Ba2SiS4 in Pnma
functional: r2SCAN
bulk modulus: 38 GPa

BiAl0.25Ga0.75O3/Ba0.5Ca0.5SnO3 on K0.5Ag0.5Ta0.5Sb0.5O3(001)
functional: a dielectric-dependent hybrid + SOC
hole barrier from the first layer into the second: 1.900 eV
calculated first layer's gap: 2.899 eV
calculated second layer's gap: 4.381 eV

2H-MoS₂, Au_Mo
functional: HSE06
zero phonon line (electron capture at charge 0): 0.74 eV
relaxation energy (electron capture at charge 0): 0.08 eV
mean phonon energy (electron capture at charge 0): 29 meV
lower bound on the Huang Rhys factor (electron capture at charge 0): 2.8
classical barrier to nonradiative capture (electron capture at charge 0): 1.34 eV
emission peak if radiative (electron capture at charge 0): 0.66 eV

ZnCN2 in I-42d, Si on N's site, in equilibrium with the phases into which the crystal would decompose
functional: r2SCAN with HSE06 band edges
remark: further charges may be stable
formation energy with Fermi level at valence band top (charge +3): 1.86 eV
formation energy with Fermi level at valence band top (charge +2): 3.50 eV
formation energy with Fermi level at valence band top (charge +1): 4.79 eV
formation energy with Fermi level at valence band top (charge 0): 6.65 eV
formation energy with Fermi level at valence band top (charge -1): 9.61 eV

Sr₃TiRuO₇ in I4mm
functional: r2SCAN
magnetisation: 0.15 T
spin polarisation at Fermi level: -98 %

film of monoclinic PbTi₃O₇(100) on tetragonal CuInS₂(110)
functional: r2SCAN+rVV10 with HSE06 band edges
valence offset (film less substrate): -1.39 eV
conduction offset (film less substrate): 0.705 eV

Ge₄SiS₆ in Cc, conduction-band electrons
functional: HSE06 + SOC
Seebeck coefficient at 900 K (doping 1e+18 per cm³): -700 μV/K
Seebeck coefficient at 900 K (doping 1e+19 per cm³): -502 μV/K
Seebeck coefficient at 900 K (doping 1e+20 per cm³): -305 μV/K
Seebeck coefficient at 900 K (doping 1e+21 per cm³): -119 μV/K

YMn₅Si₃ in Cmcm
functional: r2SCAN
nearest neighbours (Mn–Si): 2.37 Å
nearest neighbours (Y–Si): 2.98 Å

LuBi₂Pa₃O₁₂ in C2/m, (131̄) slab
functional: r2SCAN
surface energy: 0.8 J/m2

film of orthorhombic ScAlN₂(010) [wurtzite (10-10)] on cuprite Cu₂O(110)
functional: r2SCAN+rVV10 with HSE06 band edges
valence offset (film less substrate): -0.336 eV
conduction offset (film less substrate): 1.92 eV

SrTbAuTe₃ in Cmcm
functional: r2SCAN+rVV10
electron mass (along a): 0.34 m_e
electron mass (along c): 1.4 m_e
electron mass (along b): 1.8 m_e

PbMoP₂O₈ in C2/c
functional: r2SCAN+U
volume: 14 Å³/atom
experiment: volume = 13.36 Å³/atom (diffraction)